First-principles data

r2SCAN meta-GGA predicts that GaHg2AgS4 in I-42m has a dω/dP of the highest-frequency phonon of 8.3 cm-1/GPa, a mode Grüneisen parameter γ of the highest optical phonon of 1.56, a min. Grüneisen γ (modes ≥ 50 cm-1) of 0.5 and a bulk modulus of elasticity of 63 GPa. r2SCAN with HSE06 band edges gives In vacancy in Ca3InP3 in Pnma (remark: further charges may be stable) an E(3+/+) - E_VBM of 0.28 eV, an E_CBM - E(3+/+) of 1.39 eV, an E(+/2-) - E_VBM of 0.65 eV, an E_CBM - E(+/2-) of 1.03 eV, an E(2-/3-) - E_VBM of 0.69 eV and an E_CBM - E(2-/3-) of 0.99 eV. r2SCAN meta-GGA predicts that B2 AlLi has a volume per atom of 15.3 Å3/atom. r2SCAN+rVV10 gives CaGeBr4 in C2 a ΔE_hull of 7 meV atom⁻¹, an E_coh of 3.46 eV per atom and a crystallographic density D_x of 3.86 g/cc. r2SCAN, at 300 K with vibrations gives Lu2RuAl in P4/mmm a r2SCAN volume at room temperature including vibrational effects of 20.20 Å3/atom. r2SCAN meta-GGA gives Cd7MgO8 in P3m1 (temperature: 300 K) a lattice thermal conductivity (k_L) of 6.3 W m-1 K-1, a lattice thermal conductivity κ_pure of isotopically pure material of 6.5 W m-1 K-1, a phonon thermal conductivity κ_ph in grains of size 100 nm of 4.3 W m-1 K-1, a lattice contribution to the thermal diffusivity of 2.8 mm²/s, an isochoric volumetric heat capacity of 2.22 MJ/(m³ K) and a heat-capacity-weighted anharmonic linewidth (% of frequency) of 1.5. r2SCAN meta-GGA gives CuHf2Si in P21/m a ΔE_f of -0.56 eV per atom. Experimentally, Mo4Y4O11 (Pbam) has a volume of 12.54 Å³/atom (293 K, diffraction). r2SCAN meta-GGA predicts that Mo4Y4O11 in Pbam has a volume per atom of 12.6 Å3/atom. r2SCAN meta-GGA gives Sn2Cu2La3 in Immm a bulk modulus B of 61 GPa. r2SCAN+rVV10 gives PuCaTlBr6 in P-31c a m(Pu) of 4.80 Bohr magnetons. r2SCAN meta-GGA predicts that ScKBr4 in C2/c has a r²SCAN energy gap without spin-orbit interaction of 3.20 eV. r2SCAN+U predicts that Cr3Al8O15 in P2/m has a shear modulus G of 80 GPa and a Young's modulus (Y) of 211 GPa. r2SCAN meta-GGA predicts that SnNb2O6 in R3m has a spontaneous polarization of 50.1 μC/cm2, an upper bound on the polarization switching barrier of 13.2 meV atom⁻¹, an upper bound on the polar well depth of 13.2 meV atom⁻¹, an upper limit on the intrinsic ferroelectric switching field E_sw of 4.7 MV/cm and a total-energy difference E(nonpolar reference) − E(polar) of 13.2 meV atom⁻¹. HSE06 hybrid DFT gives GaSrSiH in P3m1 (+1.2% (10-10) biaxial strain) (remark: without LO-TO splitting) a highest Γ-point phonon frequency of 1136 1/cm. r2SCAN meta-GGA predicts that In4AgRh3 in R-3m has an ε_2^inter(3 eV) of 9.6 and an ε_2^inter(5 eV) of 9.0. BLYP predicts that GaAgPtMg in F-43m has a D(E) averaged from about 0.2 eV below to about 0.2 eV above E_F of 0.306 states/eV per atom and a Fermi velocity averaged over the Fermi surface of 10.62 10⁵ m/s. r2SCAN meta-GGA gives MgAlVS4 in Imma a principal component of the electric field gradient at the magnesium site of 0.58 ×10²¹ V/m², an electric field gradient asymmetry η at the magnesium nucleus of 0.30, a size of the Mg NMR quadrupolar coupling C_Q of 2.78 MHz, a highest pure quadrupole resonance frequency of magnesium of 0.821 MHz, a principal component of the electric field gradient at the aluminum site of 0.75 ×10²¹ V/m² and an electric field gradient asymmetry η at the aluminum nucleus of 0.49. In the lab, unstrained SiC (4H, P63mc) shows a refractive index of 2.712. In the lab, unstrained SiC (phase not stated) shows an electronic permittivity of 6.7 (table mostly at 300 K). DFT (PBEsol) gives 8H-SiC (ε = +3% along [1-100], all other strain components zero) a min. optical phonon freq. at Γ (imag. as negative) of 107.7 1/cm, a mean clamped-ion dielectric constant of 7.256 and an orientationally averaged refractive index in the long-wavelength limit of 2.694. MACE-MPA-0 (machine-learned potential) gives Sc3CdN in Pm-3m a min. optical phonon freq. at Γ (imag. as negative) of 141.3 1/cm. r2SCAN meta-GGA gives Sn4CuLa2 in Amm2 a computed band gap with SOC of 0.00 eV. r2SCAN+U predicts that Ag5Mn2Cl12 in C2/m has a first-neighbor distance r(Mn–Cl) of 2.48 Å and a first-neighbor distance r(Ag–Cl) of 2.50 Å. r2SCAN meta-GGA predicts that melt-quenched amorphous Cu58Si28P14 (at.%) (remark: a learned potential made the glass) has a dens. of 5.802 g/cc and an energy of formation of 0.076 eV per atom. r2SCAN+rVV10 predicts that Ba2HOAt in C2/m has a ΔE_f of -1.95 eV per atom. r2SCAN meta-GGA predicts that Fe7Zr2 in C2/m has a volume per atom of 14.0 Å3/atom. r2SCAN+rVV10 gives melt-quenched amorphous (Ta2O5)0.471(TiO2)0.382(ZrO2)0.147 (remark: a learned potential made the glass) a dens. of 6.783 g/cc, a Young's modulus (Y) of 113.194 GPa, a mean number of nearest neighbours around a cation of 5.793, an avg. bond length of 1.975 Å and an energy of formation of -3.151 eV per atom. r2SCAN meta-GGA gives La6Mg5Al in Cmmm a shear modulus G of 21.5 GPa, a Young's modulus (Y) of 53.8 GPa, a Poisson's coefficient ν of 0.25, a crystallographic density D_x of 4.42 g/cc, a bulk modulus of elasticity of 36.0 GPa and a universal anisotropic index of 2.7. r2SCAN meta-GGA gives AlAu4La in Cmmm an elastic stiffness constant C11 of 150 GPa, an elastic stiffness constant C12 of 82.0 GPa, an elastic stiffness constant C13 of 99.2 GPa, an elastic stiffness constant C22 of 183 GPa, an elastic stiffness constant C23 of 89.9 GPa and an elastic stiffness constant C33 of 179 GPa. r2SCAN+rVV10 predicts that the neutral point defect V(Te) in NaCl-type HoTe (Te-rich regime) has a formation energy before geometry optimization of 4.02 eV. DFT (PBEsol) predicts that Mn3CoFe2 in P2/m (lattice fixed to that of Fe2CoPt3) has a D(E) averaged from about 0.2 eV below to about 0.2 eV above E_F of 1.815 states/eV per atom, a spin polarisation of the electronic states near the Fermi level of -8.66 % and a maximum spin magnetic moment on a single atom of 3.215 Bohr magnetons. r2SCAN meta-GGA gives Mg17Ba2 in R-3m a shear modulus G of 22 GPa and a Young's modulus (Y) of 55 GPa. r2SCAN+rVV10 predicts that C11H11BrN2O2S in P-1 has an elastic stiffness constant C11 of 19.7 GPa, an elastic stiffness constant C12 of 15.0 GPa, an elastic stiffness constant C13 of 8.5 GPa, an elastic stiffness constant C22 of 24.4 GPa, an elastic stiffness constant C23 of 6.7 GPa and an elastic stiffness constant C33 of 15.8 GPa. r2SCAN+SOC predicts that Pt5PdCo4 in P4/mmm has a magnetocrystalline anisotropy K of 4.38 MJ/m³, a magnetic anisotropy ΔE of 0.94 meV per magnetic atom, a magnetic hardness parameter of 2.64, a theoretical limit of the magnetic energy product (BH)_max of 157 kJ/m³ and a spin magnetization μ₀M of 0.89 T.